Calculated properties

DFT (r2SCAN) run on orthorhombic CoHf3N (space group No. 63) finished: cell volume per atom = 15 Å³ per atom
DFT-LDA run on magnesite (MgCO3) finished: cell volume per atom = 9 Å³ per atom [experiment: volume 9.31 Å³/atom (297 K, diffraction)]
hybrid DFT (HSE06) run on triclinic ZnScRbBr3Cl3 (space group No. 1) finished: cell volume per atom = 32 Å³ per atom
DFT (PBEsol) run on Mn2Co3Si (space group Cmmm), +3% biaxial strain in the (001) plane finished: cell volume per atom = 11 Å³ per atom
DFT (r2SCAN) run on cubic BiAu4Ba (space group No. 216) finished: cell volume per atom = 23 Å³ per atom
DFT (r2SCAN) run on rhombohedral IrRb4O6 (space group No. 167) finished: cell volume per atom = 19 Å³ per atom
PET-OMAD-S (machine-learned potential) run on tetragonal Sr2Br3Cl (space group No. 115) finished: cell volume per atom = 31 Å³ per atom
r2SCAN+rVV10 run on rhombohedral SnAs2Te4 (space group No. 166) finished: cell volume per atom = 29 Å³ per atom
DFT (r2SCAN) run on orthorhombic AlCu3Ta (space group No. 63) finished: cell volume per atom = 13 Å³ per atom
DFT (PBEsol) run on FeCo5Te6 (space group R-3) finished: cell volume per atom = 17 Å³ per atom
DFT (r2SCAN) run on Y4Pd (space group I-42d) finished: cell volume per atom = 30 Å³ per atom
DFT (PBEsol) run on trigonal MoHfSi3C5 (space group No. 156) finished: cell volume per atom = 12 Å³ per atom
r2SCAN+rVV10 run on Ca4S3Cl2 (space group C2/m) finished: cell volume per atom = 25 Å³ per atom
DFT (r2SCAN) run on tetragonal MnZr8Hf2Sb5 (space group No. 97) finished: cell volume per atom = 22 Å³ per atom
DFT (r2SCAN) run on orthorhombic Zn5Mg2O7 (space group No. 44), Imm2 order with 43% unlike pairs finished: cell volume per atom = 12 Å³ per atom
DFT (r2SCAN) run on Y2ScGa2 (space group C2/m) finished: cell volume per atom = 24 Å³ per atom
DFT (r2SCAN) run on hexagonal TiSc3N2 (space group No. 194), at 6 GPa finished: cell volume per atom = 14 Å³ per atom
r2SCAN+rVV10 run on triclinic SbI3Br2Cl6 (space group No. 2) finished: cell volume per atom = 33 Å³ per atom
DFT (r2SCAN) run on BiOF (space group I-4) finished: cell volume per atom = 16 Å³ per atom [experiment: BiOF (P4/nmm): volume 14.57 Å³/atom (diffraction)]
DFT (r2SCAN) run on cubic MgPt7 (space group No. 225) finished: cell volume per atom = 15 Å³ per atom
r2SCAN+rVV10 run on C6H11N2O4P (space group P-1) finished: cell volume per atom = 9 Å³ per atom
HSE12s run on hexagonal Cu4Ti3Si2 (space group No. 189) finished: cell volume per atom = 14 Å³ per atom
DFT (PBEsol) run on hexagonal GaCuNb4C2 (space group No. 187) finished: cell volume per atom = 14 Å³ per atom
DFT (r2SCAN) run on trigonal Mg2Cd2SeTe3 (space group No. 156) finished: cell volume per atom = 33 Å³ per atom
DFT (r2SCAN) run on rhombohedral Ag3Ca2 (space group No. 166) finished: cell volume per atom = 25 Å³ per atom
PET-OMat-S (machine-learned potential) run on tetragonal WTa3Hf4Si4 (space group No. 121) finished: cell volume per atom = 18 Å³ per atom
DFT (r2SCAN) run on monoclinic CdAg2SiSeS3 (space group No. 8) finished: cell volume per atom = 23 Å³ per atom
SevenNet-0 (machine-learned potential) run on rhombohedral CuPtCo3 (space group No. 160), at 10 GPa finished: cell volume per atom = 12 Å³ per atom
DFT (r2SCAN) run on Ti2PtCuAl2 (space group P-6m2) finished: cell volume per atom = 15 Å³ per atom
optB86b-vdW run on Pt3Se4 (space group R-3m) finished: cell volume per atom = 20 Å³ per atom
DFT (r2SCAN) run on monoclinic Sn3InSr3 (space group No. 12) finished: cell volume per atom = 33 Å³ per atom
DFT (r2SCAN) run on RbLi6NbO6 (space group R-3m) finished: cell volume per atom = 10 Å³ per atom